First-principles data

Task: estimate the PBEsol result for MoAs2 (P-6m2, hexagonal).
Answer: cell volume per atom 18 Å3/atom
Experiment gives MoAs2 (C2) a volume of 16.77 Å³/atom (diffraction).

Task: estimate the r2SCANh result for Bi4Nb10WTcO36 (P-1).
Answer: cell volume per atom 13 Å3/atom

Q: What does SOGGA11 give for Mg2CdSc6In3 (C2/m, monoclinic)?
A: The cell volume per atom is 24 Å3/atom.

Task: estimate the LDA result for Ca2Mg2Se3S (Amm2, orthorhombic).
Answer: cell volume per atom 23 Å3/atom

Q: What does r2SCAN+rVV10 give for PtInS4 (P-3m1)?
A: The cell volume per atom is 20 Å3/atom.

Task: estimate the BEEF-vdW result for D019 WIr3 (P63/mmc).
Answer: cell volume per atom 15 Å3/atom
In the lab, it shows a volume of 14.35 Å³/atom (diffraction).

Q: What does r2SCAN give for ScHf5Si4 (Amm2, orthorhombic)?
A: The cell volume per atom is 18 Å3/atom.

Q: What does r2SCAN give for Co4IrPt4 (Cmmm, orthorhombic)?
A: The cell volume per atom is 14 Å3/atom.

Q: What does r2SCAN give for Mg3Al5 (P63/mmc)?
A: The cell volume per atom is 20 Å3/atom.

Task: estimate the r2SCAN result for alpha-B (R-3m, rhombohedral) (uniaxial strain ∥ [11-20]: +0.8%).
Answer: cell volume per atom 7 Å3/atom
In experiments on unstrained B (R-3m), the volume is 7.32 Å³/atom (diffraction).

Task: estimate the r2SCAN+rVV10 result for β-MgMoO4.
Answer: cell volume per atom 13 Å3/atom
Measurements on MgMoO4 (C2/m) find a volume of 13.23 Å³/atom (293 K, diffraction).

Q: What does HSE06 give for Ge3SnS2Se2 (Cmmm)?
A: The cell volume per atom is 22 Å3/atom.

Q: What does HSE06 give for AuAgIn3Sn (Pmm2) (at 3 GPa)?
A: The cell volume per atom is 23 Å3/atom.

Task: estimate the revPBE result for monoclinic Ba2TiO4.
Answer: cell volume per atom 19 Å3/atom
Experiment gives it a volume of 17.61 Å³/atom (diffraction).

Q: What does r2SCAN give for Ti2RuO (Cmcm, orthorhombic)?
A: The cell volume per atom is 12 Å3/atom.

Q: What does PBEsol+D3(BJ)-ATM give for delafossite LaCuO2 (+1.6% (10-10) biaxial strain)?
A: The cell volume per atom is 18 Å3/atom.
When unstrained LaCuO2 (R-3m) is measured, the volume is 18.10 Å³/atom (diffraction).